First-principles data

ordered AlSb₀.₇₅As₀.₂₅ (P4̄3m), Sb_As defect, defect formation energy minimized over growth conditions | r2SCAN+rVV10 with HSE06 band edges (remark: Its formation energy is below zero at every Fermi level, so either the crystal takes up this defect in bulk, or a competing phase that would limit it isn't listed) | formation energy in the 0 charge state with the Fermi level at the valence band maximum: -0.15 eV
Gd₂CF₂ (P3̄m1) | r2SCAN meta-GGA | Néel temperature: 16 K | T_MFA: 33 K | Θ_CW: -2.6 K | energy span of the magnon dispersion: 3.9 meV | maximum magnon velocity: 0.73 km s⁻¹ | lowest spin-wave speed c_min: 0.23 km s⁻¹
Cu₃TaSe₂S₂ (Cmm2), calculated at 300 K | r2SCAN meta-GGA | phonon frequency below which 50% of the heat is carried: 38 cm-1 | phonon frequency below which 90% of the heat is carried: 67 cm-1
Na₂S₂O₈ (sodium persulfate) (P1̄) | r2SCAN meta-GGA | CBM effective mass: 14.00 mₑ
BeRe2O8 (P-3m1) | r2SCAN+rVV10 | mean Be Bader volume: 1.4 Å3 | mean Re Bader volume: 11.2 Å3 | mean O Bader volume: 15.4 Å3
Ca3Pt2P4 (C2/m) | r2SCAN meta-GGA | formation energy from the elements: -1.16 eV/atom
ZrPtGe (Pnma), holes | r2SCAN with spin–orbit coupling (remark: The undoped crystal's own electrons and holes change the coefficient by 10 μV/K or more up to 10²⁰ per cm³ at 300 K, up to 10²¹ at 600 K and up to 10²¹ at 900 K, and the second set's often at heavier doping and lower temperature too. Those values, of which some even have their sign reversed, hang on the overlap, and on giving electrons and holes the same relaxation time. HSE06 gives these bands no gap) | highest power factor normalised by the relaxation time at room temperature: 12 ×10¹⁰ W/(m K² s) | highest power factor normalised by the relaxation time at 600 K: 17 ×10¹⁰ W/(m K² s) | highest power factor normalised by the relaxation time at 900 K: 12 ×10¹⁰ W/(m K² s)
Y₂Ni₄AlSi₃ (P4̄m2), -1.6% biaxial strain parallel to (001) | BEEF-vdW | atomic volume: 15.1 Å^3/atom
TbCuS₂ (P2₁/c) | r2SCAN meta-GGA | formation energy from the elements: -1.62 eV/atom
Sn₃Pb₃Si₄Ge₂ (Cm) | MACE-MPA-0 (machine-learned potential) | K_0: 42 GPa
Na₃BaCa₃ (P6̄m2), (112̄3)-oriented surface | r2SCAN meta-GGA | surface energy per unit area: 0.38 J m-2
NaLiRu2O4 (Fdd2) | MACE-MPA-0 (machine-learned potential) | mixing enthalpy with respect to Pnnm LiRuO₂ and Pnnm NaRuO₂: 16.17 meV/atom
SrCaPtAu (Amm2) | r2SCAN meta-GGA | elastic stiffness constant C11: 85.5 GPa | elastic stiffness constant C12: 43.5 GPa | elastic stiffness constant C13: 49.7 GPa | elastic stiffness constant C22: 72.5 GPa | elastic stiffness constant C23: 33.5 GPa | elastic stiffness constant C33: 92.9 GPa
ScCoSi₃ (I4mm) | r2SCAN meta-GGA | σ_abs/V for a small spherical nanoparticle in water at λ = 400–700 nm: 11 μm²/μm³ | σ_abs/V for a small spherical nanoparticle in water at λ = 700–1350 nm: 3.5 μm²/μm³
NaCoPO4 (Pnma) | r2SCAN+U | atomic volume: 10.8 Å^3/atom [lab value: NaCoPO4 (P21/c): volume 13.75 Å³/atom (150 K, diffraction)]
V₄C₃ (R3̄m) | DFT (PBEsol) | K_0: 276 GPa
Sc₄Ru₃Ag (R3̄m) | r2SCAN meta-GGA | unscreened intraband plasma energy: 4.62 eV | lowest plasmon excitation energy: 11.35 eV | −Re(ε)/Im(ε) at a wavelength of 633 nm: 0.04 | α_s (opaque sample): 42 % | daylight transmission at 10 nm thickness: 33 % | width of the hyperbolic region: 0.00 eV
CaYPd₅Si₂ (P4/mmm) | r2SCAN meta-GGA | main component V_zz of the EFG tensor at Ca: 0.43 ×10²¹ V/m² | (V_xx − V_yy)/V_zz at the Ca site: 0.00 | magnitude of e²qQ/h at the Ca site: 0.424 MHz | highest nuclear quadrupole resonance frequency of calcium: 0.091 MHz | main component V_zz of the EFG tensor at Y: -3.90 ×10²¹ V/m² | (V_xx − V_yy)/V_zz at the Y site: 0.00
Ca₂AlTaO₆ (Fm3̄m) | DFT (PBEsol) (remark: doubtful) | hole conductivity effective mass (directional harmonic mean): 1.123 mₑ
YUS₄ (C2/m) | r2SCAN+rVV10 | splitting between the top valence band and the next same-spin band: 0.21 eV
SnGe₁₁ (C222) | DFT (PBEsol) | atomic volume: 23.9 Å^3/atom
CoTe₂ (cobalt ditelluride) (Pa3̄) | OFR2 (remark: doubtful: it includes the strain energy of another functional's geometry) | formation energy from the elements: -0.21 eV/atom [lab value: CoTe2 (Pnnm): formation enthalpy -19.5 kcal/mol (measured at 603-723 K, corrected to 298 K with estimated heat capacity change, emf cell)]
MgCd2O3 (P-3m1) | r2SCAN meta-GGA | average frequency weighted by the Mg partial VDOS: 286 cm-1 | average frequency weighted by the Cd partial VDOS: 138 cm-1 | average frequency weighted by the O partial VDOS: 359 cm-1
sinoite (disilicon dinitride oxide), hole transport | r2SCAN with spin–orbit coupling | highest power factor normalised by the relaxation time at room temperature: 8.6 ×10¹⁰ W/(m K² s) | highest power factor normalised by the relaxation time at 600 K: 24 ×10¹⁰ W/(m K² s) | highest power factor normalised by the relaxation time at 900 K: 36 ×10¹⁰ W/(m K² s)